Computed values

C18H18Bi2Br6S4 (space group P-1); r2SCAN+rVV10; formation energy from the elements: -0.12 eV/atom
Na3Fe2SbO6 (space group C2/m); r2SCAN+U; mean Fe spin moment together with the spin it induces in its surroundings: 4 Bohr magnetons
InSn2Br5 (space group I4/mcm), conduction-band electrons; HSE06+SOC; thermoelectric power (TEP) at 900 K with doping of 1e+18 per cubic centimetre: -634 uV/K; thermoelectric power (TEP) at 900 K with doping of 1e+19 per cubic centimetre: -437 uV/K; thermoelectric power (TEP) at 900 K with doping of 1e+20 per cubic centimetre: -247 uV/K; thermoelectric power (TEP) at 900 K with doping of 1e+21 per cubic centimetre: -106 uV/K
ordered Ga0.5Al0.5Sb (space group R3m); r2SCAN+SOC (remark: The undoped crystal's own electrons and holes change the coefficient by 10 μV/K or more up to 10¹⁸ per cm³ at 600 K and up to 10¹⁹ at 900 K, and the second set's often at heavier doping and lower temperature too. Those values hang on the gap, and on giving electrons and holes the same relaxation time. r2SCAN usually makes a gap too narrow. HSE06 gives these bands a gap of 0.81 eV); σ_aa/τ at zero doping and T = 300 K: 5.9e-05 ×10¹⁸ per Ω m s; σ_aa/τ at zero doping and T = 600 K: 0.022 ×10¹⁸ per Ω m s; σ_aa/τ at zero doping and T = 900 K: 0.21 ×10¹⁸ per Ω m s; undoped electrical conductivity over relaxation time along the c axis at room temperature: 3.6e-05 ×10¹⁸ per Ω m s; undoped electrical conductivity over relaxation time along the c axis at 600 K: 0.013 ×10¹⁸ per Ω m s; undoped electrical conductivity over relaxation time along the c axis at 900 K: 0.14 ×10¹⁸ per Ω m s
In0.0625Al0.75Ga0.1875As–AlAs heterointerface, pseudomorphic on Al0.6875Ga0.3125As(001); HSE06+SOC; CBO (AlAs − In0.0625Al0.75Ga0.1875As): -0.119 eV; VBO (In0.0625Al0.75Ga0.1875As − AlAs): 0.183 eV; calculated E_g(In0.0625Al0.75Ga0.1875As): 1.923 eV; calculated E_g(AlAs): 1.986 eV
BaAu3Sb (001) (space group Cmcm); r2SCAN; work function φ: 3.52 eV
TlBe2PuF8 (space group R-3); r2SCAN; ΔE to next VB (same spin): 0.26 eV; splitting between the highest spin-up and highest spin-down valence states: 2.75 eV
Cu3NbS4 (110) [P-43m] grown on KLaS2 (0001) [R-3m]; r2SCAN+rVV10; closest atomic contact across the interface: 2.16 angstrom
RbYZnCl6 (space group P-31c); r2SCAN+rVV10; energy above the convex hull: 45 meV per atom; cohesive energy (E_coh): 3.82 eV/atom; crystal density: 2.78 g/cc
AgCu5 (space group Pmmm); HSE06; mean density of states in a window of roughly ±0.2 eV centred on E_F: 0.226 states/eV per atom
BiTi8O7 (010) [Cmmm] grown on ZnCl2 (100) [Pna21]; r2SCAN+rVV10 (remark: this method failed a lab check: work of separation); W_sep: 0.998 J/m2
Fe7(BF4)2F18 (space group P-1); r2SCAN+U; formation energy from the elements: -2.70 eV/atom
Zn2PdCl6 (space group C2/c); HSE06; calculated smallest direct gap: 3.21 eV; calculated electronic band gap E_g with SOC included: 3.13 eV
Ce2AcUS8 (space group Pmmm); r2SCAN shifted to the HSE06 gap; calculated E_onset − E_g: 0.08 eV; optical absorption edge at 10 μm⁻¹ (direct transitions only): 1.98 eV; α_dir(589 nm): 20 per μm; ideal solar conversion efficiency of a 0.5 micron thick PV cell without phonon-assisted absorption: 30.7 %
Nd4Zn12PbSnGe4 (space group Pm); r2SCAN; bulk modulus B_0: 78 GPa
Ba2CuAgN (space group P21/m); r2SCAN+rVV10; volume-normalized absorption cross section of a small nanosphere in water (400–700 nm): 21 μm²/μm³; volume-normalized absorption cross section of a small nanosphere in water (700–1350 nm): 7.9 μm²/μm³
CaNiAu (space group Imma); r2SCAN; interband contribution to ε_2 at 3 eV: 8.1; interband contribution to ε_2 at 5 eV: 3.3
Cr3IrN (space group Pm-3m); r2SCAN; wavelength of the dip in reflectivity: 630 nm; reflectance at the dip: 53 %
DyH3 (dysprosium(III) hydride) (space group P-3c1); r2SCAN; bulk modulus B_0: 85 GPa
calcite-type cadmium(II) carbonate; PBEsol, Reuss's bound, as under hydrostatic pressure; bulk modulus B_0: 96 GPa [experiment: bulk modulus = 98 GPa (powder, 295 K, X-ray P-V data to 7.3 GPa)]
Al5N3As2 (space group R3m), on the lattice of Ga5N3As2; r2SCAN; mean density of states in a window of roughly ±0.2 eV centred on E_F: 0.113 states/eV per atom
AgInGa2 (space group P21/m); r2SCAN; reflectivity for light of wavelength 450 nm: 78 %; reflectivity for light of wavelength 550 nm: 77 %; reflectivity for light of wavelength 633 nm: 75 %; reflectivity for light of wavelength 650 nm: 75 %
Cs2TlCl3 (space group Immm), +1.5% biaxial strain in the (001) plane, other dimensions held; SCAN0; calculated direct gap E_g,dir: 6.082 eV
CeBr3F (space group Pmma); r2SCAN+rVV10 shifted to the HSE06 gap; calculated E_onset − E_g: 0.10 eV; optical absorption edge at 10 μm⁻¹ (direct transitions only): 1.86 eV; α_dir(589 nm): 29 per μm; ideal solar conversion efficiency of a 0.5 micron thick PV cell without phonon-assisted absorption: 27.9 %
FrEuCl3 (space group P4/mbm); r2SCAN+rVV10; m_n* parallel to the (001) plane: 0.37 m_e; electron effective mass along c: 0.38 m_e
BaAuIn4 (space group Cmcm); r2SCAN; resistivity × MFP, worst axis: 26.3 ×10⁻¹⁶ Ω m²
Ru2Si (space group Pnma); r2SCAN; bare Drude plasma energy: 3.64 eV; smallest principal Drude plasma energy ħω_p: 2.97 eV; −ε′/ε″ (633 nm): 0.01; total solar absorptance of an opaque surface: 37 %; VLT (10 nm film): 14 %; hyperbolic bandwidth: 0.00 eV
BiMnO3 (bismuth manganese trioxide) (space group C2/c); r2SCAN+U; energy above the convex hull: 23 meV per atom; formation energy E_f calculated with spin–orbit coupling (SOC): -1.594 eV/atom
In2Al3P4As (space group R3m); MN15-L; calculated direct gap E_g,dir: 1.720 eV
HgP2 (space group P43212), O on P's site, site 8b at 0.02 0.02 0.63, in the growth that favours it most; r2SCAN with HSE06 band edges; formation energy (E_F = E_g/2): 1.97 eV
BaPdBi (space group Pnma); r2SCAN; formation energy from the elements: -0.81 eV/atom
monoclinic hafnium(IV) oxide, defect pair of an O vacancy and Lu replacing Hf; HSE06; net spin magnetic moment m_s at defect charge +1: 0 Bohr magnetons; net spin magnetic moment m_s at defect charge 0: 1 Bohr magnetons; net spin magnetic moment m_s at defect charge -1: 0 Bohr magnetons; net spin magnetic moment m_s at defect charge -2: 1 Bohr magnetons